Computed values

Sr₂Pd₃O₈ (space group R3̄m, #166) by DFT (r2SCAN) => ε∞ 6.13, ionic permittivity 4.62, refractive index n 2.48, birefringence 0.680, normal-incidence reflectance below the band gap 0.180, optical polarizability 27.4 Å³ per formula unit
Y₆GaSn₂ (space group P6̄2m, #189) by DFT-PBEsol => bulk modulus K 61 GPa
In2SnSe3 (space group P3m1) by an independent-particle absorption spectrum (r²SCAN+rVV10, shifted to HSE06's gap) => calculated offset of the absorption edge above Eg 0.05 eV, optical anisotropy Δn (589 nm) 0.001, index of refraction at 589 nm 3.35
rhombohedral Bi₂Te₃(0001) with an orthorhombic AuSn₄(001) overlayer by r²SCAN+rVV10 => minimum interfacial distance 3.11 Å
ReAlGe (space group I4mm, #107) by DFT (r2SCAN) => nearest-neighbour Re–Ge distance 2.63 Å, nearest-neighbour Al–Ge distance 2.65 Å
ZnV₂O₆ (space group Pbcn, #60) by r²SCAN+U => average volume per atom 10.0 A^3/atom; vs expt.: ZnV2O6 (C2): volume 11.07 Å³/atom (diffraction)
CsAgUTe₃ (space group Cmcm, #63) by r²SCAN+rVV10 => me* 2.50 m_e
Ca₉Sn₃Si₄O₁₆I₈ (space group P1, #1) by a learned potential, Reuss's bound at 300 K, on a structure that the potential relaxed and DFT didn't => Reuss-averaged bulk modulus BR at 300 K (ML potential) 30.7 GPa
V₂Ga₃ (space group C2/m, #12) by DFT (r2SCAN) => frequency of the lowest Γ-point optical mode (negative values denote imaginary frequencies) 118.3 cm-1
TcAlC2 (space group P63/mmc), (10-14) surface by DFT (r2SCAN) => work function Φ 4.50 eV
MnPd₂Te₆ (space group C2/m, #12) by r²SCAN+rVV10 => exfoliation energy per unit area 25.9 meV/Å², E_exf 116 meV per atom, exfoliation energy from a more stable stacking 32.2 meV/Å², density of states D(EF) of the free-standing layer 0.31 per eV per atom, work function of the layer 4.69 eV
La₂CuSi₂(010) surface (space group C2/m, #12), 6.3 Å film by DFT (r2SCAN) => D(E) averaged from about 0.2 eV below to about 0.2 eV above EF 0.711 states/eV per atom
cubic Si(100) on a monoclinic SrGa₄O₇(110) substrate by r²SCAN+rVV10 with HSE06 band edges => valence-band edge of Si above that of SrGa₄O₇ 3.45 eV, conduction-band edge of Si above that of SrGa₄O₇ 0.187 eV
TmVO₄ (space group I4₁/amd, #141), at 300 K by DFT (r2SCAN) => lattice thermal conductivity 7.5 W/(m K), isotope-pure lattice thermal conductivity (LTC) 7.5 W/(m K), phonon thermal conductivity for a grain size of 100 nm 5.3 W/(m K), thermal diffusivity due to phonons 3.1 mm²/s, constant-volume heat capacity 2.40 MJ/(m³ K), heat-capacity-weighted anharmonic linewidth (% of frequency) 2.2
Cd0.5Mn0.5Se (space group F-43m), random alloy by r²SCAN+rVV10 => formation energy -0.81 eV per atom
Ga₃AsTeSe₂ (space group Cm, #8) by rev-vdW-DF2 => average volume per atom 26.1 A^3/atom
SrLaPd2Sb2 (space group P63/mmc) by r²SCAN+rVV10 => nearest-neighbour Pd–Sb distance 2.63 Å, nearest-neighbour La–Sb distance 3.35 Å, nearest-neighbour Sr–Pd distance 3.44 Å
InTi₄S₈ (space group R3̄m, #166) by DFT (r2SCAN) => elastic constant C11 133 GPa, elastic constant C12 24.9 GPa, elastic constant C13 6.4 GPa, elastic constant C33 26.4 GPa, elastic constant C44 19.1 GPa, elastic constant C14 -4.8 GPa
Ba3Zn (space group Pnma) by DFT (r2SCAN) => saturation magnetization 0.015 T, spin polarization at EF -12 %
Mg2SnS4 (space group Pnma), Cr on Sn's site by r²SCAN with HSE06 band edges => FWHM at 300 K of the luminescence from hole capture by a centre of charge -1 0.44 eV
Y₅Pt₃(101̄0) surface (space group P6₃/mcm, #193), outermost layer YPt, subsurface Y by DFT (r2SCAN) => work function Φ 3.13 eV
Y₆InSe₃S₂ (space group C2/m, #12) by DFT (r2SCAN) => electronic density of states at the Fermi level N(EF) 0.44 per eV per atom
Hf4CO (space group Pmm2) by DFT (r2SCAN) => volumetric mass density 13.02 g/cm³, ⟨dNN⟩ 2.231 Å, cell length a 7.570 Å, length of lattice vector b 7.612 Å, lattice constant c 6.569 Å
K2MnF5·H2O (space group P21/m) by r²SCAN+U => F a-axis RMS displacement at 298 K 0.170 Å, rms displacement u_rms of F along [010] at T = 298 K 0.153 Å, rms displacement of F along c at 298 K 0.196 Å